DFT results

formula & symmetry & case & theory & remark & result & experiment \\
\hline
Sr$_{3}$Au$_{2}$Zn$_{3}$ & Cmcm & - & r2SCAN meta-GGA & - & average volume of strontium atoms by Bader partitioning 21.2 Å^3; average volume of gold atoms by Bader partitioning 34.6 Å^3; average volume of zinc atoms by Bader partitioning 27.0 Å^3 & - \\
calcium acetylide & I4/mmm & (001) facet, C-terminated, with Ca beneath, from the bulk band edges & HSE06 hybrid DFT & - & surface ionization potential (IP) 6.84 eV & - \\
rhombohedral barium titanium oxide & - & $\mathrm{Co_{Ti}}$ center & r2SCAN with HSE06 band edges & - & no. of unpaired e⁻ (charge +2) 3; no. of unpaired e⁻ (charge 0) 5; no. of unpaired e⁻ (charge -1) 4; no. of unpaired e⁻ (charge -2) 3; no. of unpaired e⁻ (charge -3) 2 & - \\
TaZr$_{2}$W$_{3}$C$_{3}$ & P3m1 & - & PET-OMat-S (machine-learned potential) & - & lowest ω$_{opt}$(Γ) (< 0 if imaginary) 38.99 cm-1 & - \\
CuCr$_{2}$PaO$_{8}$ & I$\bar{4}$m2 & - & r2SCAN+U & - & antiferromagnetic ordering temperature 6.5 K; mean-field transition temperature T$_{MF}$ 8.3 K; θ$_{CW}$ -3.4 K; bandwidth of spin-wave excitations 2.9 meV; maximum magnon velocity 1.1 km/s; smallest spin wave velocity 0.66 km/s & - \\
Cd$_{3}$BeTe$_{4}$ & P$\bar{4}$3m & at a temperature of 300 K & r2SCAN+rVV10 & - & κ$_{L}$ 4.5 W/(m K); isotope-pure lattice thermal conductivity (LTC) 4.6 W/(m K); κ$_{L}$ at 100 nm grain size 2.5 W/(m K); lattice thermal diffusivity α$_{L}$ 3.6 mm²/s; constant-volume heat capacity 1.26 MJ/(m³ K); anharmonic phonon linewidth as a percentage of phonon frequency (weighted by heat capacity) 1.2 & - \\
BaRhPdAl$_{5}$ & Imm2 & - & r2SCAN meta-GGA & - & Ba 5d contribution to N(E$_{F}$) in states per eV per Ba atom 0.40; Rh 4d contribution to N(E$_{F}$) in states per eV per Rh atom 0.40; Pd 4d contribution to N(E$_{F}$) in states per eV per Pd atom 0.14; Al 3p contribution to N(E$_{F}$) in states per eV per Al atom 0.33 & - \\
alpha-Bi$_{2}$O$_{2}$(SeO$_{3}$) & - & - & r2SCAN+rVV10 & - & volume 15.7 Å³/atom & volume = 15.91 Å³/atom (293 K, diffraction) \\
LiMgAlF$_{6}$ & P321 & at a temperature of 600 K & r2SCAN meta-GGA & - & cubic-to-harmonic force ratio in percent at classical thermal displacements 23; percent of heat-carrying phonon scattering due to four-phonon processes 11; coherences' conductivity κ$_{C}$ as a percentage of total lattice thermal conductivity 36 & - \\
YbAu & Pm-3m & - & r2SCAN meta-GGA & - & Yb 5d contribution to N(E$_{F}$) in states per eV per Yb atom 0.66; Yb 4f contribution to N(E$_{F}$) in states per eV per Yb atom 0.94; Au 5d contribution to N(E$_{F}$) in states per eV per Au atom 0.063 & - \\
a-InGaZnO₄ & - & strontium replacing indium (SrIn) & HSE06 hybrid DFT & this method failed its lab check; a learned potential made the glass & standard deviation of the (0/-1) charge transition level above the VBM across sites 0.27 eV & - \\
Nd$_{2}$ZrSe$_{5}$ & Pnma & - & r2SCAN meta-GGA & - & principal EFG component V$_{zz}$ at the Zr site -4.42 ×10²¹ V/m²; EFG asymmetry parameter η at the Zr site 0.97; magnitude of C$_{Q}$(Zr) 18.8 MHz; highest NQR transition frequency for Zr 5.01 MHz & - \\